Within r2SCAN+U, a random alloy of YV0.75Mn0.25O3 (space group Pnma) is found to have a volume of 11.3 Å³/atom.
I<sub>4</sub>KNa<sub>2</sub>Rb (space group P2/m) was studied in r2SCAN+rVV10, where its volume equals 38.9 Å³/atom.
Nb2Ag (space group C2/m) was studied in N12, where its volume equals 17.3 Å³/atom.
MoNbSn<sub>2</sub> (space group Pmma) was studied in r2SCAN, where its volume equals 24.9 Å³/atom.
InO<sub>6</sub>Sc<sub>3</sub> (space group R-3) was studied in LDA, where its volume equals 12.2 Å³/atom.
Within r2SCAN0, pyrochlore neodymium stannate is found to have a volume of 13.3 Å³/atom.
Within r2SCAN, Ga2S3 (space group C222) is found to have a volume of 21.3 Å³/atom. Experimentally, Ga2S3 (Cc) has a volume of 21.34 Å³/atom (294 K, diffraction).
Within HSE03, AgTi<sub>4</sub>Zn (space group P4/mmm) is found to have a volume of 16.7 Å³/atom.
BaO<sub>3</sub>Sr<sub>2</sub> (space group Immm) was studied in MACE-MPA-0 (machine-learned potential), where its volume equals 20.2 Å³/atom.
Within HSE06, B<sub>2</sub>O<sub>6</sub>ScTi (space group P2/c) is found to have a volume of 9.7 Å³/atom.
Within r2SCAN, AlIrOsZr (space group F-43m) is found to have a volume of 15.6 Å³/atom.
lorándite AsS<sub>2</sub>Tl was studied in r2SCAN-L, where its volume equals 27.3 Å³/atom. As measured, it has a volume of 25.76 Å³/atom (diffraction).
Li<sub>2</sub>Nb<sub>3</sub>O<sub>3</sub> (space group R-3m) was studied in r2SCAN, where its volume equals 11.2 Å³/atom.
trirutile zinc tantalate was studied in BLYP, where its volume equals 12.1 Å³/atom. As measured, ZnTa2O6 (Pbcn) has a volume of 11.32 Å³/atom (diffraction).
Co<sub>3</sub>Si (space group P6<sub>3</sub>/mmc) ([0001] axis strained uniaxially by +3%) was studied in BEEF-vdW, where its volume equals 10.7 Å³/atom.
Be8BC3 (space group Pm-3m) was studied in r2SCAN, where its volume equals 7.0 Å³/atom.
vacancy-ordered double perovskite Rb2PdBr6 (space group Fm-3m) was studied in SevenNet-l3i5+D3(BJ) (machine-learned potential), where its volume equals 31.1 Å³/atom. In experiments on it, the volume is 27.94 Å³/atom (diffraction).
Within r2SCAN, C<sub>3</sub>Sn<sub>2</sub>Ti<sub>4</sub> (space group P-3m1) is found to have a volume of 13.7 Å³/atom.
CaCoCrSe<sub>6</sub>V (space group P-1) was studied in r2SCAN, where its volume equals 21.4 Å³/atom.
Within HSE06, AgCu<sub>3</sub>Ni (space group Imm2) ((001) biaxial strain, ε = +1.5%) is found to have a volume of 12.9 Å³/atom.
KAg3CdC6N6 (space group P312) was studied in PBEsol, where its volume equals 19.5 Å³/atom.
BaF<sub>6</sub>V (space group R-3m) was studied in HSE06, where its volume equals 14.3 Å³/atom.
Within r2SCAN, Al<sub>8</sub>Ru (space group I4/mmm) is found to have a volume of 15.2 Å³/atom.
AsS<sub>3</sub>Y<sub>4</sub> (space group I4/mmm) was studied in HSE06, where its volume equals 21.8 Å³/atom.